Computed values

With r2SCAN+U, we obtain for NaSrCrF6 (space group P21/c) (remark: the magnetic order is undecided) a highest magnetic moment on any atom of 2.38 Bohr magnetons, a saturation magnetic polarisation Js of 0.28 T and an energy by which FM order is favored over the best competing order of 0.0 meV per magnetic atom.
With r2SCAN+rVV10, we obtain for europium polonide (space group Fm-3m) a highest magnetic moment on any atom of 6.92 Bohr magnetons, a saturation magnetic polarisation Js of 1.10 T, an absolute value of the spin polarization at EF of 100 % and an energy by which FM order is favored over the best competing order of 4 meV per magnetic atom.
Calculations on indium(III) phosphide with DFT (PBE) yield an average volume per atom of 26.4 Å3/atom. Experimentally, InP (F-43m) has a volume of 25.03 Å³/atom (diffraction).
With HSE06 hybrid DFT, we obtain for BiGeAsO6 (space group R3) an average volume per atom of 12.7 Å3/atom.
Calculations on ordered Hg0.5Zn0.5S0.875Se0.125 (space group P3m1) with DFT (PBE) yield a cell parameter a of 4.049 Å, a c of 26.86 Å, a density ρ of 5.953 g/cc, a mean NN distance of 2.452 Å, a shortest bond length from Zn to its first coordination sphere of 2.344 Å and a maximum first-shell bond length around zinc of 2.485 Å.
Calculations on AlB2-type TaB2 (space group P6/mmm) with r2SCAN meta-GGA yield a B0 of 316 GPa. Experiment gives TaB2 (P6/mmm) a bulk modulus of 336.3 GPa (AlB2-type hexagonal, powder, equation of state from high-pressure X-ray diffraction).
Calculations on zinc(II) selenide with DFT (PBEsol) yield a cell parameter a of 5.630 Å, a density ρ of 5.373 g/cc, a mean NN distance of 2.438 Å, a shortest bond length from Zn to its first coordination sphere of 2.438 Å and a maximum first-shell bond length around zinc of 2.438 Å. When it is measured, a = 5.67 Å (zincblende, 300 K) and the density is 5.27 g/cm³ (300 K).
Calculations on LuYFe3Co (space group R-3m) with r2SCAN meta-GGA yield a highest magnetic moment on any atom of 2.64 Bohr magnetons, a saturation magnetic polarisation Js of 0.84 T, an absolute value of the spin polarization at EF of 4 % and an energy by which FM order is favored over the best competing order of 123 meV per magnetic atom.
Calculations on InAuPdSb (space group P3m1) with PET-OMat-S (machine-learned potential) yield an enthalpy of formation of -0.32 eV per atom.
Calculations on K4HgP2 (space group R-3m) with DFT (PBEsol) yield a lowest optical phonon frequency at Γ (imaginary shown as negative) of 52.22 cm-1, a direction-averaged lattice contribution to the thermal conductivity at 300 K of 1.183 W/(m·K), a basal-plane (⊥ c) lattice thermal conductivity at T = 300 K of 1.185 W/(m·K), a lattice thermal conductivity κL along c at 300 K of 1.179 W/(m·K) and a mean κ_lat of the monoisotopic crystal at T = 300 K of 1.185 W/(m·K).
With r2SCAN+rVV10, we obtain for Cs3As7 (space group P21/m) a net magnetization of 0.00 μB per atom.
Calculations on Ga2Al2PSb3 (space group P-4m2) with r2SCAN meta-GGA yield a calculated smallest valence-to-conduction band gap at the same k-point of 0.956 eV.
Calculations on LuCu4Se2I3 (space group P3m1) with r2SCAN meta-GGA yield a conduction-band effective mass of 0.27 mₑ.
With HSE (33% exact exchange) with PBEsol spin-orbit shift, we obtain for CuI grown at 290 °C (anion share 1) with Li at a doping level of 10^15 cm⁻³ an acceptor ionization energy EA of 0.150 eV.
Calculations on NiAs-type nickel(II) telluride with DFT (PBEsol) yield a DOS near EF (about ±0.2 eV) of 0.597 states/eV per atom, a mean Fermi speed of 4.909 10⁵ m/s, a GH of 39.09 GPa, a Hill-averaged Young's modulus of 105.7 GPa, a second-order elastic constant C11 of 182.3 GPa and a second-order elastic constant C12 of 100.9 GPa.
Calculations on Zr6Rh2Pt (space group I422) with r2SCAN meta-GGA yield a net magnetization of 0.00 μB per atom.
With r2SCAN meta-GGA, we obtain for Ga substituting for Zn in ZnAl2O4 spinel (space group Fd-3m) (12.5% Ga) (remark: doubtful) a total magnetization of the cell of 0.481 Bohr magnetons and a maximum local spin moment of 0.136 Bohr magnetons.
Calculations on delafossite LaCuO2 (space group R-3m) with DFT (PBEsol) yield a lowest optical phonon frequency at Γ (imaginary shown as negative) of 112.8 cm-1, a direction-averaged lattice contribution to the thermal conductivity at 300 K of 14.40 W/(m·K), a basal-plane (⊥ c) lattice thermal conductivity at T = 300 K of 12.79 W/(m·K), a lattice thermal conductivity κL along c at 300 K of 17.61 W/(m·K) and a mean κ_lat of the monoisotopic crystal at T = 300 K of 14.46 W/(m·K).
With PBE+D3(BJ), we obtain for BiInSe2Te (space group R3m) an average volume per atom of 28.3 Å3/atom.
With GLLB-SC, we obtain for CsCl-type rubidium bromide a calculated smallest valence-to-conduction band gap at the same k-point of 8.009 eV. Measurements on RbBr (Fm-3m) find a band gap of 7.5 eV (at an uncertain temperature).
Calculations on BaLuCuSe3 (space group Cmcm) with DFT (PBE) yield a calculated band-gap energy of 0.96 eV.
Calculations on Cd2ZnTe3 (space group I-4m2) with DFT (PBEsol) yield a lowest optical phonon frequency at Γ (imaginary shown as negative) of 37.27 cm-1, a direction-averaged lattice contribution to the thermal conductivity at 300 K of 4.856 W/(m·K), a basal-plane (⊥ c) lattice thermal conductivity at T = 300 K of 5.321 W/(m·K) and a mean κ_lat of the monoisotopic crystal at T = 300 K of 4.953 W/(m·K).
Calculations on Sc2RhO2 (space group I4/mmm) with r2SCAN+rVV10 yield a net magnetization of 0.10 μB per atom.
Calculations on a nanosheet of indium monotelluride (space group P63/mmc) (2 ML) with PW91 yield a surface ionization potential (IP) of 5.08 eV.
With r2SCAN meta-GGA, we obtain for CaZrTeO6 (space group Pc) a net magnetization of 0.00 μB per atom.
Calculations on half-Heusler hafnium nickel tin (space group F-43m) ((001) in-plane biaxial strain of +2.4%) with PET-OMAD-S (machine-learned potential) yield an average volume per atom of 19.0 Å3/atom. As measured, unstrained HfNiSn (F-43m) has a volume of 18.77 Å³/atom (diffraction).
With DFT (PBEsol), we obtain for BaCd2P2 (space group P-3m1) an average volume per atom of 24.8 Å3/atom.
With r2SCAN+rVV10, we obtain for TlGeTe2 (space group C2/m) a density ρ of 6.38 g/cc, an energy above the convex hull of competing phases of 44 meV per atom, a cohesive energy (E_coh) of 3.01 eV per atom and a D(EF) of 0.03 per eV per atom.
Calculations on InAlO3 (space group R3m) with DFT (PBEsol) yield a lowest optical phonon frequency at Γ (imaginary shown as negative) of 179.3 cm-1.
Calculations on Ag2PtBr6 (space group P-3) with r2SCAN+rVV10 yield a conduction-band effective mass of 2.21 mₑ.
With DFT (PBEsol), we obtain for Au4GaSn3Sb (space group R3m) (wavelength: 633, thickness: 10) a lowest plasma energy Ep over electric-field directions of 5.19 eV, a second-largest principal plasma energy ħω_p as a fraction of the largest of 1, a spectral reflectance at 633 nm of 80 %, a localised surface plasmon Q factor (−ε1/ε2) for 633 nm light of 1.20, a L* of 91 and an a* of 0.00.
With PET-OMAD-S (machine-learned potential), we obtain for half-Heusler titanium cobalt antimonide (at p = 4 GPa) a lowest optical phonon frequency at Γ (imaginary shown as negative) of 243.5 cm-1, a direction-averaged lattice contribution to the thermal conductivity at 300 K of 20.32 W/(m·K) and a mean κ_lat of the monoisotopic crystal at T = 300 K of 20.70 W/(m·K). Measurements on TiCoSb (half-Heusler, F-43m) find a thermal conductivity of 25 W/(m K) (323 K, undoped).